We ran r2SCAN+SOC on CdSnSiO5 (space group C2/c) (-2.4% uniaxial strain along [001]) and found that its calculated minimum direct band gap is 3.215 eV.
When orthorhombic BeCd$_4$Se$_3$Te$_2$ (space group Imm2) (at 2 gigapascals) is calculated with HSE06, the calculated minimum direct band gap is 1.465 eV.
We ran vdW-DF-C09 on monoclinic Hf$_2$ZrSnS$_8$ (space group Pm) and found that its calculated minimum direct band gap is 1.069 eV.
When Rb4ClBr3 (space group Pm-3m) is calculated with optB88-vdW, the calculated minimum direct band gap is 4.327 eV.
When trigonal CdSb$_4$Te$_7$ (space group P$\bar{3}$m1) is calculated with HSE06, the calculated minimum direct band gap is 0.463 eV.
When cubic LiCaCoH$_6$ (space group F$\bar{4}$3m) is calculated with evGW0@r2SCAN, the calculated minimum direct band gap is 3.987 eV.
When orthorhombic ordered In$_{0.5}$Ga$_{0.5}$P$_{0.5}$Sb$_{0.5}$ (space group P222$_1$) is calculated with r²SCAN (remark: doubtful: the gap is so narrow that the bands may be crossed or inverted), the calculated minimum direct band gap is 0.115 eV.
We ran HSE06+D3 on As4Te5 (space group P21/m) (at 1.5 GPa) and found that its calculated minimum direct band gap is 1.244 eV.
When Ge2As2Te5 (space group P-3m1) (+1.5% uniaxial strain along [0001], other dimensions held) is calculated with GLLB-SC, the calculated minimum direct band gap is 0.701 eV.
When rhombohedral CaIn$_2$TiO$_6$ (space group R3) (at 3 gigapascals) is calculated with r2SCAN+D3(BJ), the calculated minimum direct band gap is 3.517 eV.
Experimentally, unstrained V2O5 (Pmmn) has a smallest direct gap of 2.3 eV (powder, diffuse reflectance). When alpha-V$_2$O$_5$ (space group Pmmn) (biaxially strained by -1.5% in the (100) plane) is calculated with r2SCAN+rVV10, the calculated minimum direct band gap is 2.260 eV.
We ran HSEsol+SOC on the (100) surface of PbCdSnTe3 (space group Imm2) (4.4 Å film) (remark: doubtful: the k-points may have missed a band edge, or a crossing of bands) and found that its calculated minimum direct band gap is 1.428 eV.
When In3GaSe3S (space group Cm) (+1% biaxial strain in the (100) plane) is calculated with HSE06+D3, the calculated minimum direct band gap is 1.254 eV, the strain energy per atom is 1.541 meV atom⁻¹ and the average in-plane stress (tensile positive) is 0.926 GPa.
When cubic Li$_2$O (space group Fm$\bar{3}$m) (+1% uniaxial deformation along [001], cell otherwise fixed) is calculated with TASK, the calculated minimum direct band gap is 8.251 eV.
We ran HSEsol on tetragonal Sn$_3$Ge$_2$Si (100) (space group I$\bar{4}$m2) (H-capped slab of thickness 4.3 Å) and found that its calculated minimum direct band gap is 2.271 eV.
We ran HSE06@PBE on a freestanding sheet of SnZnSe$_2$ (under an in-plane biaxial strain of +1.2%) and found that its calculated minimum direct band gap is 2.087 eV.
We ran r2SCAN50 on trigonal BaSr$_2$O$_3$ (space group P$\bar{3}$m1) and found that its calculated minimum direct band gap is 7.241 eV.
When rhombohedral Rb$_2$K$_2$MgBi$_2$ (space group R$\bar{3}$m) is calculated with B3LYP, the calculated minimum direct band gap is 1.279 eV.
We ran HSEsol on hexagonal LaSeH (space group P$\bar{6}$m2) and found that its calculated minimum direct band gap is 3.142 eV and its median photon energy hν for optical transitions is 6.011 eV.
When tetragonal MgSnP$_2$ (space group I$\bar{4}$2d) is calculated with HSE06, the calculated minimum direct band gap is 2.138 eV.
When monoclinic Sb$_2$SO$_5$ (space group Cm) (at 5 gigapascals) is calculated with HSE06, the calculated minimum direct band gap is 4.214 eV.
When rhombohedral BeHg$_3$S$_2$Se$_2$ (space group R3m) is calculated with HSE06, the calculated minimum direct band gap is 0.516 eV.
When monoclinic SbSe$_2$ (space group C2/m) (initial structure: C2) is calculated with HSE06+D3(BJ), the calculated minimum direct band gap is 1.332 eV.
We ran HSE06 on W3Se2Te4 (space group P-6m2) and found that its calculated minimum direct band gap is 0.712 eV.
In experiments on Ta2O5 (Amm2), the band gap is 4.0 eV (powder, diffuse reflectance). We ran HSE06 on B-Ta2O5 (space group C2/c) and found that its calculated minimum direct band gap is 4.853 eV.
When tetragonal KCd$_2$AlS$_4$ (space group I$\bar{4}$2m) is calculated with HSE06, the calculated minimum direct band gap is 2.596 eV and the hole effective mass (harmonic mean over directions) is 1.148 m0.
When orthorhombic SnPtO$_4$ (space group Cmmm) (biaxially strained by +0.75% in the (100) plane) is calculated with r²SCAN (remark: doubtful: the gap is so narrow that the bands may be crossed or inverted), the calculated minimum direct band gap is 0.121 eV.
When monoclinic BaP$_4$ (space group P2$_1$/c) is calculated with HSE06, the calculated minimum direct band gap is 0.989 eV.
When triclinic C$_6$H$_3$I$_2$NSe$_3$ (space group P$\bar{1}$) is calculated with r2SCAN+D3(BJ), the calculated minimum direct band gap is 0.508 eV.
We ran rSCAN on cubic NaBaHgBi (space group F$\bar{4}$3m) and found that its calculated minimum direct band gap is 0.993 eV.
We ran HSEsol on ZrPtSn (space group F-43m) and found that its calculated minimum direct band gap is 2.145 eV.
We ran HSE06 on SiSn (space group I-4) and found that its calculated minimum direct band gap is 1.419 eV and its hole effective mass (harmonic mean over directions) is 0.141 m0.